First-principles data

Q: What does r2SCAN-L give for As₂BIn₂Sb [#44]?
A: The volume is 24.8 Å³ per atom.

Task: estimate the PET-OMat-S (machine-learned potential) result for AuWZr₂ [#225].
Answer: volume 19.3 Å³ per atom

Task: estimate the r²SCAN result for Y2AgAl [Pmma].
Answer: volume 23.7 Å³ per atom

In the lab, LaScO3 (Pnma) shows a volume of 13.31 Å³/atom (diffraction).
Q: What does LAK give for lanthanum scandate [#148]?
A: The volume is 14.8 Å³ per atom.